Computed values

| Formula | Space group | Case | Method | Remark | Result | experiment |
|---|---|---|---|---|---|---|
| ZrTi2NiPd3As4 | Pm, monoclinic | - | DFT (r2SCAN) | - | average Bader volume per Zr atom 13.5 Å³; average Bader volume per Ti atom 10.7 Å³; average Bader volume per Ni atom 13.0 Å³; average Bader volume per Pd atom 17.8 Å³; average Bader volume per As atom 20.5 Å³ | - |
| CuGaTeS | I212121 | (101) surface, ending in Te over Ga, from the bulk band edges | DFT (r2SCAN) | - | valence band maximum below the vacuum level 4.89 eV | - |
| Hf2TiNbN | P4/mmm, tetragonal | - | DFT (r2SCAN) | - | unscreened Drude plasma energy 4.35 eV; smallest principal value of unscreened ħω_p 4.30 eV; lowest plasmon frequency 12.75 eV; absorptance averaged over the solar spectrum in the opaque limit 42 %; daylight transmittance of a 10 nm film 24 %; hyperbolic window width 0.00 eV | - |
| Rh3Bi2S2 | C2/m | - | DFT (r2SCAN) | - | density of states at the Fermi energy including spin-orbit interaction 0.38 per eV per atom | - |
| Mg2Pt3Ge | P6_3/mmc, hexagonal | - | DFT (r2SCAN) | - | absolute value of the nuclear quadrupole coupling constant of germanium 39.8 MHz; highest pure quadrupole resonance frequency of germanium 6.63 MHz | - |
| Ti2O3 | I-42d | - | r2SCAN+U | - | theoretical density 4.27 g/cm³; energy relative to competing phases 204 meV atom⁻¹ | Ti2O3 (corundum, R-3c): density = 4486 kg/m³ (calculated density) |
| SrIrCu | Imma | - | DFT (r2SCAN) | - | absolute value of the nuclear quadrupole coupling constant of copper 36.5 MHz; highest pure quadrupole resonance frequency of copper 18.3 MHz | - |
| TaO2F | Cc | - | DFT (r2SCAN) | - | c-axis electron effective mass 0.42 mₑ; electron effective mass along [010] 0.69 mₑ; conduction-band effective mass along the bc-plane normal 23 mₑ | - |
| Cu2As2Se5 | C2/m, monoclinic | - | r2SCAN+rVV10 | - | ωp 1.94 eV; vF,rms 3.10 ×10⁵ m/s; ρλ 44.8 ×10⁻¹⁶ Ω m²; lowest plasma frequency ωp 0.94 eV; max. plasma freq. 2.93 eV; resistivity–mean free path product along the best axis 22.3 ×10⁻¹⁶ Ω m² | - |
| CsPN2 | Cmce | - | hybrid DFT (HSE06) | - | calculated band gap 4.06 eV | - |
| TiSnSb | Fddd | - | r2SCAN+DMFT at 600 K with a fixed double counting | - | magnetic-ion share of the DMFT DOS at the gap edge where that share is smaller (0 if gapless or if a wide band sets the gap) 0.00 % | - |
| Cu3Ag | I4/mmm, tetragonal | on the lattice of Pd3Ag | HISS | - | calculated band gap 0.00 eV | - |
| GaAsO4 | C222_1, orthorhombic | - | DFT (r2SCAN) | - | dNN(As–O) 1.68 Å; dNN(Ga–O) 1.83 Å | - |
| anorthite (CaAl2Si2O8) | P-1, triclinic | O vacancy (V_O), site 2i at 0.01 0.07 0.33, in the growth that favours it most | r2SCAN with HSE06 band edges | further charges may be stable | defect formation enthalpy with the Fermi energy at midgap 1.19 eV | - |
| Ba3GaS4Cl | Pnma, orthorhombic | - | r2SCAN+rVV10 | - | electron effective mass m* 0.75 mₑ | - |
| CdHg3S3Te | R3m, rhombohedral | - | HSEsol | - | calculated band gap 0.39 eV | - |
| Fe3PdNi12 | P4/mmm | +1.5% shear strain between [001] and [110] | EAM (force field) | - | strain-induced change in total energy 0.872 meV atom⁻¹; shear stress 1.644 GPa | - |
| Pb3Nb4O13 | R3m, rhombohedral | - | DFT (r2SCAN) | - | dNN(Nb–O) 1.89 Å; dNN(Pb–O) 2.18 Å | - |
| SiBPN4 | R3, rhombohedral | - | DFT (r2SCAN) | - | elastic tensor component C15 2.2 GPa | - |
| MgSiAsP | Cc, monoclinic | Nb-for-Si substitution (Nb_Si) | DD-RSH-CAM | - | (1+/0) CTL above the VBM 0.80 eV; (1+/0) CTL below the CBM 1.21 eV; (0/1-) CTL above the VBM 1.74 eV; (0/1-) CTL below the CBM 0.27 eV | - |
| TiNi4Zn3 | Pmma, orthorhombic | - | DFT (r2SCAN) | - | optical absorption per unit volume of a small spherical particle in water between 400 and 700 nm 13 μm²/μm³; optical absorption per unit volume of a small spherical particle in water between 700 and 1350 nm 5.1 μm²/μm³ | - |
| malayaite (CaSnSiO5) | - | (100) slab, outermost layer O, subsurface O and CaSnSiO, from the bulk band edges | DFT (r2SCAN) | - | surface electron affinity 2.92 eV | - |
| Ba2IrO4 | I4/mmm, tetragonal | -0.5% biaxial strain in the (110) plane | PET-MAD-S 1.6 (machine-learned potential) | - | lowest zone-centre optic mode frequency (negative when imaginary) 98.34 cm-1 | - |
| VCu | P2_1/m, monoclinic | - | DFT (r2SCAN) | - | E_f 0.01 eV/atom | - |
| CaZn | Cmcm, orthorhombic | - | DFT (r2SCAN) | - | average Bader volume per Ca atom 16.9 Å³; average Bader volume per Zn atom 35.4 Å³ | - |
| MgAl2Se4 | I-42m, tetragonal | - | PET-OMat-S+D3(BJ) (machine-learned potential) | - | lowest zone-centre optic mode frequency (negative when imaginary) 84.09 cm-1; lattice thermal conductivity at 300 K, averaged over x, y and z 10.13 W/m·K; lattice thermal conductivity perpendicular to the c axis at 300 K 12.27 W/m·K; κph ∥ c at 300 K 5.840 W/m·K; directionally averaged lattice thermal conductivity at 300 K without isotope scattering 10.67 W/m·K | - |
| IrPt2Al3 | Cmmm, orthorhombic | - | optB86b-vdW | - | average DOS within approximately ±0.2 eV of the Fermi level 0.342 states/eV per atom | - |
| Hf3Ru3GeAs2 | P-62m | - | DFT (r2SCAN) | - | ωp 3.53 eV; vF,rms 4.21 ×10⁵ m/s; ρλ 17.2 ×10⁻¹⁶ Ω m²; lowest plasma frequency ωp 2.46 eV; max. plasma freq. 5.02 eV; resistivity–mean free path product along the best axis 8.75 ×10⁻¹⁶ Ω m² | - |
| CeCoSb3 | Pbcm, orthorhombic | - | DFT (r2SCAN) | - | E_f -0.59 eV/atom | - |
| TiNbN2 | P4/mmm, tetragonal | - | DFT (r2SCAN) | - | bulk modulus 311 GPa | - |
| alpha-PbO2-type SnO2 | Pbcn, orthorhombic | - | hybrid DFT (HSE06) | - | calculated minimum vertical band gap 3.084 eV; median optical transition energy 10.87 eV | SnO2 (Pbcn): band gap = 3.74 eV (film, optical transmission) |
| C3H7NO2Te | P212121 | - | rVV10 | - | calculated minimum vertical band gap 3.252 eV | - |